[r2SCAN] LuRb₃Si₂O₇ (space group P6₃/mmc): computed smallest valence-to-conduction band separation at the same k-point = 4.38 eV
[mBJ] MgGeN2 (space group R3m), +1% biaxial strain in the (10-10) plane: computed energy band gap = 1.18 eV [observed: MgGeN2 (Pna21): band gap 4.28 eV (film, optical transmittance)]
[r2SCAN+U] ferric titanate (Fe₂TiO₅) (space group C2/c): average on-site IFC (Fe) = 251 N/m, average on-site IFC (Ti) = 281 N/m, average on-site IFC (O) = 203 N/m
[HSE06] hexagonal La2O3 (space group P-3m1), Ge on La's site next to interstitial H: metastable (2+/1+) double donor level above the valence band = 3.91 eV, metastable (2+/1+) double donor level below the conduction band = 1.39 eV
[r2SCAN+rVV10] C₂₁H₂₈Cl₆O₃ (space group P1): second-order elastic constant C11 = 18.6 GPa, second-order elastic constant C12 = 6.9 GPa, second-order elastic constant C13 = 8.8 GPa, second-order elastic constant C22 = 19.2 GPa, second-order elastic constant C23 = 10.6 GPa, second-order elastic constant C33 = 29.0 GPa
[r2SCAN] Zn₁₆MgLa₂ (space group R3m): second-order elastic constant C11 = 163 GPa, second-order elastic constant C12 = 51.3 GPa, second-order elastic constant C13 = 40.1 GPa, second-order elastic constant C33 = 165 GPa, second-order elastic constant C44 = 55.3 GPa, second-order elastic constant C14 = -3.4 GPa
[r2SCAN] Ga₂AuSc₃ (space group P4/mmm): average atomic basin volume of scandium from Bader analysis = 11.8 Å^3, average atomic basin volume of gold from Bader analysis = 28.1 Å^3, average atomic basin volume of gallium from Bader analysis = 25.2 Å^3
[r2SCAN+rVV10] C₂₀H₁₂Cd₃N₁₄S₆ (space group P-1): bulk modulus K = 16 GPa
[r2SCAN] UMoO6 (space group P21/c): conduction-band density-of-states effective mass = 19 m_e, conduction-band effective DOS at 300 K = 2.1e+21 per cm³, energy distance from the lowest conduction band to the next = 0.00 eV, hole effective mass mp* = 8.0 m_e, density-of-states mass md* for holes = 10 m_e, effective valence band density of states (300 K) = 8e+20 per cm³
[r2SCAN] indium(III) phosphide (InP), +2.25% shear strain between [001] and [110]: electron effective mass m* = 0.07 m_e [observed: unstrained InP (cubic, F-43m): electron mass 0.0795 m_e (Gamma valley, low temperature)]
[HSE06] TaNbWMo (space group F-43m), +2.25% uniaxial strain along [001]: density of states within about 0.2 eV of the Fermi energy = 0.582 states/eV per atom, ⟨vF⟩ = 7.999 10⁵ m/s, E(ε) − E(0) = 5.453 meV/atom, uniaxial stress (+ tensile, − compressive) = 5.063 GPa
[r2SCAN] LaMgPd (space group P-62m), (21-31) surface: surface energy σ = 1.00 J/m^2
[r2SCAN+rVV10 with HSE06 band edges] rhombohedral Ge₄As₂Te₇(0001)/perovskite yttrium scandate (110) heterostructure: VBO (Ge₄As₂Te₇ − YScO₃) = 1.91 eV
[r2SCAN] Ni₅USi₃ (space group Pnma): DOS at EF with SOC = 0.68 per eV per atom
[r2SCAN + SOC] SnCdCu₂Te₃Se (space group Cm), electron transport (remark: The undoped crystal's own electrons and holes change the coefficient by 10 μV/K or more up to 10¹⁹ per cm³ at 300 K, up to 10¹⁹ at 600 K and up to 10²⁰ at 900 K, and the second set's often at heavier doping and lower temperature too. Those values hang on the gap, and on giving electrons and holes the same relaxation time. r2SCAN usually makes a gap too narrow. HSE06 gives these bands a gap of 0.51 eV): Seebeck coefficient S at T = 300 K and doping concentration 1e+18 cm⁻³ = -83 μV K⁻¹, Seebeck coefficient S at T = 300 K and doping concentration 1e+19 cm⁻³ = -124 μV K⁻¹, Seebeck coefficient S at T = 300 K and doping concentration 1e+20 cm⁻³ = -50 μV K⁻¹
[r2SCAN] WRh3Ga2 (space group P4/mmm): bulk modulus K = 245 GPa
[WC] Y2BiO2 (space group I4/mmm), -2.4% biaxial strain in the (100) plane: density of states within about 0.2 eV of the Fermi energy = 0.125 states/eV per atom
[r2SCAN] titanic sulfate (Ti(SO₄)₂) (space group R3): Ti-projected ⟨ωph⟩ = 313 cm^-1, S-projected ⟨ωph⟩ = 669 cm^-1, O-projected ⟨ωph⟩ = 502 cm^-1
[HSE06] NbZr₅HfN₇ (space group R3m), neutral zirconium-site vacancy (V_Zr) (site 2 of 5), 42-atom cell: density of states within about 0.4 eV of the Fermi energy = 0.248 states/eV per atom
[r2SCAN] Zn₃CuPd₆ (space group P2₁/m): Drude plasma frequency = 4.31 eV, root-mean-square Fermi velocity = 7.08 ×10⁵ m/s, product of resistivity and mean free path = 19.8 ×10⁻¹⁶ Ω m², lowest Drude plasma frequency = 3.91 eV, maximum Drude plasma frequency = 4.70 eV, resistivity × MFP along the best axis = 17.0 ×10⁻¹⁶ Ω m²
[r2SCAN+U] Ca4Mn2O7 (space group Cmce), (001) surface, ending in O over Ca2MnO2: O surface-atom displacement along the outward normal, referenced to the slab center = 0.00 Å
[r2SCAN] half-Heusler MnPtSn (space group F-43m): density = 10.25 g/cc, energy relative to the most stable decomposition products = -17 meV/atom, energy of cohesion = 4.61 eV per atom, electronic density of states at the Fermi level N(EF) = 0.56 per eV per atom
[r2SCAN] Ni₃Pt (space group P6₃/mmc), manganese substitutional on nickel (Mn_Ni), 1 in 18: substitution energy E_sub = -1.03 eV
[r2SCAN] NiY₂BaO₅ (1 0 0) surface (space group Immm), 3.7 Å film (remark: not the ground state): computed energy band gap = 2.21 eV [observed: bulk NiY2BaO5 (Immm): band gap 2.3 eV (photoemission and inverse photoemission)]
[HSE06] Al₂Mo₅TiC₄ (space group P3m1), on the lattice of TiNb5Al2C4: computed energy band gap = 0.00 eV
[r2SCAN] Zr₅BN₄ (1 1 0) surface (space group I4/m), terminated by ZrN over ZrN and ZrB: work function = 2.25 eV
[r2SCAN] CrSc₂TeO₈ (space group Cmmm): net spin moment = 0.00 Bohr magnetons per atom
[r2SCAN] 4H-BaRuO3 (space group P63/mmc), dilute Ir solute (remark: it replaces Ru): dissolution energy at saturation = 0.18 eV, volume change = 1.9 Å³ per solute atom, magnetic moment of the solute atom = 0.2 Bohr magnetons
[r2SCAN with HSE06 band edges] NbInSr₂O₆ (space group P2₁/c), lanthanum substitutional on strontium (La_Sr), in the growth that favours it most (remark: further charges may be stable): defect formation energy at the valence band maximum (q = +1) = -3.43 eV, defect formation energy at the valence band maximum (q = 0) = 0.96 eV
[r2SCAN] PtSi2 (space group Pnnm): colour parameter L* = 69, a* = 0.00, b* value = -7, CIELAB chroma C* = 7
[HSE06] tetragonal stannous oxide, potassium–nitrogen defect pair (K_Sn–N_O): pairing energy (energy released on pairing) for K_Sn[1−] + N_O[1−] -> (K_Sn-N_O)[2−] = -0.84 eV
[r2SCAN+rVV10] cesium antimony bromide (Cs₃Sb₂Br₉) (space group P-3m1): centre of gravity of the occupied Br 4p states with respect to the top of the valence band = -2.40 eV